composition	unit-cell volume (experimental)
HoCo12B6 (SrNi12B6 type, R-3m, hexagonal axes, 57 atoms per cell, 200 K)	568.5 Å³, or 9.97 Å³ per atom
LaHg2 (P6/mmm, 3 atoms per cell, diffraction)	77.49 Å³, or 25.83 Å³ per atom
V3Si (Pm-3n, Z = 2, diffraction)	106 Å³, or 13.24 Å³ per atom
FeCl3 (BiI3 type, R-3, hexagonal axes, Z = 6, 4 K)	555.6 Å³, or 23.15 Å³ per atom
YbAgMg (Pnma, 12 atoms per cell, X-ray diffraction)	298.5 Å³, or 24.88 Å³ per atom
CdAu (Pm-3m, 2 atoms per cell)	36.59 Å³, or 18.30 Å³ per atom
YbPb3 (Pm-3m, 4 atoms per cell, diffraction)	115.3 Å³, or 28.82 Å³ per atom
CuZn (CsCl type (B2), Pm-3m, 2 atoms per cell)	25.83 Å³, or 12.91 Å³ per atom
CuS (P63/mmc, Z = 6, diffraction)	205.7 Å³, or 17.14 Å³ per atom
Tm (P63/mmc, 2 atoms per cell)	60.2 Å³, or 30.10 Å³ per atom
B4C (hexagonal, R-3m, hexagonal axes, 45 atoms per cell)	334.3 Å³, or 7.43 Å³ per atom
ScFe6Ge6 (HfFe6Ge6 type, P6/mmm, Z = 1)	179.7 Å³, or 13.83 Å³ per atom
Sr3SbFe3Si2O14 (P321, 23 atoms per cell, 295 K, X-ray powder diffraction)	306.1 Å³, or 13.31 Å³ per atom
La3NbO7 (Cmcm, Z = 4, diffraction)	660.5 Å³, or 15.01 Å³ per atom
C10H8Cl2N2OPb (C2, Z = 4, 293 K, diffraction)	1220 Å³, or 12.71 Å³ per atom
Nb3Ga (Pm-3n, 8 atoms per cell, annealed)	138.2 Å³, or 17.27 Å³ per atom
EuPt4Ge12 (filled skutterudite, Im-3, 34 atoms per cell)	645.8 Å³, or 18.99 Å³ per atom
K2Mg2S3O12 (P213, Z = 4, diffraction)	975.9 Å³, or 12.84 Å³ per atom
Cs3Cr2I9 (P63/mmc, 28 atoms per cell, single crystal, 296 K, single-crystal X-ray diffraction)	1131 Å³, or 40.40 Å³ per atom
Tb2SiSeO4 (Pbcm, 32 atoms per cell, 153 K, diffraction)	456.1 Å³, or 14.25 Å³ per atom
BaB2F8 (C2/m, 22 atoms per cell, 200 K, diffraction)	277.3 Å³, or 12.61 Å³ per atom
Sc3InB (Pm-3m, 5 atoms per cell, diffraction)	94.82 Å³, or 18.96 Å³ per atom
CaCu3Ti4O12 (cubic AA'3B4O12-type perovskite, Im-3, Z = 2)	404.2 Å³, or 10.10 Å³ per atom
Cs2SnAu2S4 (Fddd, Z = 8, diffraction)	2158 Å³, or 29.98 Å³ per atom